Measured properties

| composition | cell volume V, measured |
|---|---|
| RhGe (P213, Z = 4) | 114.9 Å³, or 14.37 Å³ per atom |
| Ca5(PO4)3F (fluorapatite, P63/m, Z = 2, single crystal, Czochralski-grown, about 5% CaF2 deficient) | 523.3 Å³, or 12.46 Å³ per atom |
| SrS (rock-salt (B1), Fm-3m, Z = 4) | 218.6 Å³, or 27.33 Å³ per atom |
| C11F7 (P21/c, Z = 4, 173 K, diffraction) | 797 Å³, or 11.07 Å³ per atom |
| Ba4NaGe3S10Cl (P63, 38 atoms per cell, 293 K, diffraction) | 995.8 Å³, or 26.21 Å³ per atom |
| HfMn6Sn6 (P6/mmm, 13 atoms per cell, 300 K, neutron powder diffraction) | 230.8 Å³, or 17.76 Å³ per atom |
| LaPb3 (L1_2, Pm-3m, Z = 1) | 116.9 Å³, or 29.23 Å³ per atom |
| Er (hcp, P63/mmc, 2 atoms per cell) | 61.29 Å³, or 30.64 Å³ per atom |
| Ti (hcp, P63/mmc, 2 atoms per cell, 298 K) | 35.27 Å³, or 17.64 Å³ per atom |
| DyTi2Ga4 (YbMo2Al4 type, I4/mmm, Z = 2) | 247.3 Å³, or 17.67 Å³ per atom |
| Hf2Co (Ti2Ni type, Fd-3m, Z = 32) | 1773 Å³, or 18.47 Å³ per atom |
| CrSi2 (C40, P6222, Z = 3) | 108.1 Å³, or 12.01 Å³ per atom |
| Cu2S (high-temperature hexagonal chalcocite, P63/mmc, Z = 2, 598 K) | 93.6 Å³, or 15.60 Å³ per atom |
| Cs3AlAs2 (P21/c, 48 atoms per cell, diffraction) | 1940 Å³, or 40.42 Å³ per atom |
| BaMgF4 (Cmc21, 24 atoms per cell, 10 K, diffraction) | 346.2 Å³, or 14.42 Å³ per atom |
| Ba2Re6S11 (R-3c, hexagonal axes, 114 atoms per cell, diffraction) | 2327 Å³, or 20.41 Å³ per atom |
| WN (delta, hexagonal, P-6m2, Z = 1) | 20.48 Å³, or 10.24 Å³ per atom |
| USn3 (Cu3Au type, Pm-3m, 4 atoms per cell, polycrystal, 298 K, X-ray diffraction) | 97.97 Å³, or 24.49 Å³ per atom |
| BaB6 (D2_1, Pm-3m, 7 atoms per cell) | 77.44 Å³, or 11.06 Å³ per atom |
| Cs3Fe2F9 (P63/mmc, 28 atoms per cell, diffraction) | 516.5 Å³, or 18.45 Å³ per atom |
| LaFeAsO (tetragonal ZrCuSiAs type, P4/nmm, 8 atoms per cell, 300 K, neutron powder diffraction) | 142.2 Å³, or 17.78 Å³ per atom |
| Rb2LiPO4 (Cmc21, 32 atoms per cell, 296 K, diffraction) | 494.4 Å³, or 15.45 Å³ per atom |
| Mg3AlNi2 (Fd-3m, Z = 16, X-ray powder diffraction) | 1540 Å³, or 16.04 Å³ per atom |
| GdN (Fm-3m, 8 atoms per cell) | 124.9 Å³, or 15.62 Å³ per atom |